Values from experiment

| composition | volume of the unit cell [Å³], measured |
|---|---|
| CeMgZn2 (Fm-3m, Z = 4, 295 K, diffraction) | 348.3 |
| Y (bcc, Im-3m, 2 atoms per cell, high-temperature form, above 1478 C) | 67.92 |
| TlCl (Pm-3m, Z = 1) | 56.73 |
| YOF (P4/nmm, 6 atoms per cell) | 83.03 |
| Ca3Fe2(SiO4)3 (andradite, Ia-3d, 160 atoms per cell) | 1737 |
| RbNbO3 (P-1, 20 atoms per cell, diffraction) | 345.5 |
| Nb2SnC (P63/mmc, 8 atoms per cell, 293 K, powder X-ray diffraction) | 125.7 |
| CaSnO3 (Pnma, Z = 4, diffraction) | 248.5 |
| Nb4AlC3 (MAX phase, P63/mmc, Z = 2) | 203.3 |
| TmInAu2 (Heusler type, Fm-3m, 16 atoms per cell, 298 K, cubic cell doubled relative to CsCl cell) | 322.3 |
| HoSb (NaCl type, Fm-3m, 8 atoms per cell) | 230.3 |
| Ta3Bi7O18 (P1, Z = 2, 293 K, diffraction) | 810.4 |
| TbAl2Ge2 (P-3m1, Z = 1, powder, X-ray diffraction) | 103.6 |
| Nb3Ge (A15, Pm-3n, 8 atoms per cell, neutron irradiated to 6.5e19 n/cm2, mostly amorphized, X-ray diffraction) | 140.2 |
| Cs3Hf2P5S18 (Cc, Z = 4, 180 K, diffraction) | 3135 |
| NdBi (NaCl type, Fm-3m, 8 atoms per cell) | 264.9 |
| KH2PO4 (tetragonal, I-42d, Z = 4, 298 K) | 383.8 |
| CoSb3 (skutterudite, Im-3, Z = 8, single crystal, single-crystal X-ray diffraction) | 739 |
| RaF2 (CaF2 type, Fm-3m, Z = 4, X-ray diffraction) | 259.7 |
| Dy5Ga3 (I4/mcm, Z = 4, diffraction) | 812.3 |
| Yb4Al23Ni6 (C2/m, 66 atoms per cell, diffraction) | 1079 |
| CsCrF4 (hexagonal, P-62m, 18 atoms per cell, 298 K, X-ray diffraction) | 311.1 |
| FeCl3 (molysite, R-3, hexagonal axes, Z = 6) | 554.9 |
| Cs2HgBr4 (Pnma, Z = 4, diffraction) | 1125 |